Calculated properties

1. TiGaAl [P-6m2], on the lattice of ScGaAl: PBEsol+DMFT electronic heat capacity coefficient γ 6.189 mJ/(mol K²)
2. TaMoSSe₃ [P3m1]: PBEsol+DMFT electronic heat capacity coefficient γ 7.278 mJ/(mol K²)
3. Ti₂Cr₂C₃ [C2/m]: PBEsol+DMFT electronic heat capacity coefficient γ 15.862 mJ/(mol K²)
4. Hf4Mn2Fe3Co3 [R-3m]: PBEsol+DMFT electronic heat capacity coefficient γ 107.26 mJ/(mol K²)
5. TiNb₂Cd [P4₂/mmc]: PBEsol+DMFT electronic heat capacity coefficient γ 16.872 mJ/(mol K²)
6. iron germanide (FeGe) [Pm3̄m]: PBEsol+DMFT electronic heat capacity coefficient γ 1.180 mJ/(mol K²) [expt.: FeGe (P213): Sommerfeld coefficient = 10.6 mJ/(mol K²) (at low temperatures, from the heat capacity, on single crystals)]
7. Hf₃TiPt₆ [Amm2]: PBEsol+DMFT electronic heat capacity coefficient γ 12.67 mJ/(mol K²)
8. Ti2GaSi [P63/mmc]: PBEsol+DMFT electronic heat capacity coefficient γ 6.316 mJ/(mol K²)
9. LaRh₂Si₂N [I4/mmm]: PBEsol+DMFT electronic heat capacity coefficient γ 4.962 mJ/(mol K²)
10. MoMn₂Ga [Fm3̄m]: PBEsol+DMFT electronic heat capacity coefficient γ 52.68 mJ/(mol K²)
11. Mg₂Ni₄AsP₃ [Amm2], under +3.6% shear between [100] and [001]: PBEsol+DMFT electronic heat capacity coefficient γ 11.26 mJ/(mol K²)
12. Lu₃NiGa₂Zn₃ [P6̄2m]: PBEsol+DMFT electronic heat capacity coefficient γ 14.130 mJ/(mol K²)